With r2SCAN+rVV10, we obtain for RbInH₄ (I4₁/a) an average volume per atom of 17.9 Å3/atom. With DFT (r2SCAN), we obtain for Cs2TiTe3O12 (R-3m) an average volume per atom of 14.7 Å3/atom. With DFT-PBE, we obtain for 2H-SiC (P6₃mc) (at 6 GPa) an average volume per atom of 10.2 Å3/atom. In the lab, SiC (P63mc) at ambient pressure shows a volume of 10.34 Å³/atom (diffraction). Calculations on TaMo₂ (I4/mmm) with DFT (LDA) yield an average volume per atom of 15.7 Å3/atom.